First-principles data

CrTi₄C₂N₃ (No. 160), S substituting for N (site 1 of 3), 1 in 12 by MACE-MPA-0 (machine-learned potential) → substitution energy 1.38 eV
Ag2CdGeSSe3 (Amm2) by DFT-r2SCAN → energy of formation -0.38 eV per atom
AlGa₂ZnBa (No. 119) by DFT-r2SCAN → resistivity from phonons at 300 K (in the basal plane) 22.90 μΩ cm, resistivity from phonons at 300 K (along c) 41.79 μΩ cm, electron-phonon coupling constant λ 0.507, electrons' mean free path at 300 K 7.025 nm
GaZnZr₂ (No. 11) by DFT-r2SCAN → nearest neighbours (Zn–Ga) 2.56 Å, nearest neighbours (Zr–Zn) 2.82 Å
HfIrGe (Pnma), Hf 4f core level, reference: hafnium, in space group 194 by DFT-r2SCAN → binding energy from the Fermi level 14.76 eV, binding energy shift 0.56 eV, initial state part of the shift 0.53 eV, screening part of the shift 0.02 eV
P-62m CaP(10-10) on F-43m GaAs(110) by r2SCAN+rVV10 → work of separation 1.13 J/m², shortest distance across 2.46 Å, interface dipole -1.97 eV
N₂S₃O (No. 9), at 8 GPa by PBEsol+D3 → lowest optical phonon at the zone centre (negative if imaginary) 86.66 cm⁻¹
Ti3Co4Ga (P4/mmm) by DFT-r2SCAN → shear modulus 96 GPa, Young's modulus 242 GPa
Ca3Mg2Zn2 (C2/m) by DFT-r2SCAN → elastic constant (C44) 27.3 GPa, elastic constant (C55) 14.0 GPa, elastic constant (C66) 24.0 GPa, elastic constant (C15) 3.3 GPa, elastic constant (C25) -2.8 GPa, elastic constant (C35) 0.2 GPa
ZnNiFeO₉P₂ (No. 62) by r2SCAN+U → energy above hull 91 meV/atom, density 4.11 g/cm³
TiAg₂CaF₈ (No. 10) by DFT-r2SCAN → mean Bader charge (Ag) 0.82 e, mean Bader charge (Ca) 1.70 e, mean Bader charge (Ti) 2.53 e, mean Bader charge (F) -0.73 e
AlSi3C3N (P3m1), (10-12) surface by DFT-r2SCAN (remark: may be polar) → surface energy 3.36 J/m²
InMg₅ (No. 38), (100) facet, 6.5 Å film by HSE03 → density of states within about 0.2 eV of the Fermi level 0.480 states/eV per atom
CoSc7I12 (R-3) by r2SCAN with spin–orbit coupling → valence spin splitting 0.00 meV, valence spin splitting coefficient α 0.00 eV Å, conduction spin splitting 0.00 meV, conduction spin splitting coefficient α 0.00 eV Å
YIr6Si4 (P-6m2) by DFT-r2SCAN → resistivity times mean free path along worst axis 32.5 ×10⁻¹⁶ Ω m²
RuCdCsBr₆ (No. 5) by r2SCAN+rVV10 → volume 36.0 Å³ per atom
monoclinic Ga₂S₃ (No. 9), -1.2% biaxial strain in the (001) plane by DFT-PBEsol → volume 20.9 Å³ per atom [experimental value: unstrained Ga2S3 (Cc): volume 21.34 Å³/atom (294 K, diffraction)]
ReLaK₂N₄ (No. 82) by DFT-HSE06 (remark: doubtful: it relaxed to a cell whose proportions differ from the given one's by over 8%) → mean electron mass 0.87 electron masses
In₂ZnCu₅ (No. 123) by DFT-r2SCAN (remark: metallic, and in good metals electrons carry most of the heat) → bulk over shear modulus 4.88, longitudinal sound speed 4.16 km/s, transverse sound speed 1.67 km/s, mean sound speed 1.89 km/s, Debye temperature 233 K, minimum lattice thermal conductivity 0.71 W/(m K)
Sc₆NiS₄ (No. 63) by DFT-r2SCAN → field gradient Vzz (Ni) -4.78 ×10²¹ V/m², field gradient's asymmetry (Ni) 0.88, quadrupole coupling size (Ni) 18.7 MHz, highest NQR line (Ni) 10.5 MHz
Ce2Hf2O5S2 (I4/mmm) by DFT-r2SCAN → mean Bader basin volume (Ce) 17.7 Å³, mean Bader basin volume (Hf) 10.9 Å³, mean Bader basin volume (O) 16.1 Å³, mean Bader basin volume (S) 25.1 Å³
wurtzite ZnO (P63mc), Li on Zn's site next to interstitial Li by DFT-HSE06 (remark: Li_Zn probably holds its hole too weakly here) → binding energy (positive if they attract) (Li_Zn(-1) + Li_i(+1) → Li_Zn–Li_i(0)) 0.86 eV
Fe₈Ti₃Mg (No. 160) by DFT-r2SCAN (remark: doubtful) → net moment 1.16 μB per atom
Sc2Zr2FeRuCo2 (I4mm), +2.4% biaxial strain in the (001) plane by DFT-r2SCAN → lowest optical phonon at the zone centre (negative if imaginary) 108.8 cm⁻¹